Formula  Symmetry  System  Functional  Remark  Average volume per atom [Å^3/atom]  experiment
AgZnBSe3  #33  -  r2SCAN+rVV10  -  20.1  -
In2AlO2  #164  -  r2SCAN  -  15.0  -
ZnAl2O4 spinel  Fd-3m  -  LDA  -  9.2  volume 9.44 Å³/atom (diffraction)
ordered In0.8Ga0.2N  #87  uniaxial strain ∥ [100]: -0.8%  r2SCAN  -  12.0  -
Ce2Te4O11Cl2  #2  -  r2SCAN  -  19.1  volume 18.24 Å³/atom (100 K, diffraction)
Rb3PaU2As6  #12  -  r2SCAN+rVV10  -  30.9  -
LuCrOS2  #12  -  r2SCAN  -  15.3  -
Ni8In  #139  -  r2SCAN  -  11.5  -
Y2InSn  #11  -  r2SCAN  -  27.9  -
NbV3Rh12  Im-3m  -  PBEsol  -  13.6  -
Au3Ge5P6  #217  -  r2SCAN+rVV10  -  19.3  -
Al7Ta16NbO48  Fmm2  -  r2SCAN  -  10.8  -
LiTlMgF6  #102  -  r2SCAN  -  12.2  -
SrY2InO  P4/mmm  -  r2SCAN  -  23.5  -
RuGa2  #70  -  r2SCAN  -  14.0  -
PdAl4Si  #166  -  PBEsol  -  17.4  -
SrAuIn  #62  -  r2SCAN  -  26.3  -
Mg3In28CrN32  #1  -  r2SCAN  -  15.2  -
Ca3N2  Ia-3  -  r2SCAN  -  18.5  -
Ga2AlN2P  Imm2  +1% biaxial strain in the (010) plane  GAM  -  14.6  -
In5AlP4As2  #156  +3% isotropic strain within the (11-20) plane  PBEsol  -  26.4  -
Ca5CuO6  #12  -  r2SCAN+U  -  13.1  -
B8 AlAs  -  -2% isotropic strain within the (0001) plane  mBEEF  -  17.4  unstrained AlAs (F-43m): volume 22.67 Å³/atom (diffraction)
AgSbSn  #107  -  HSE06  doubtful: it relaxed to a cell whose proportions differ from the given one's by over 8%  24.1  -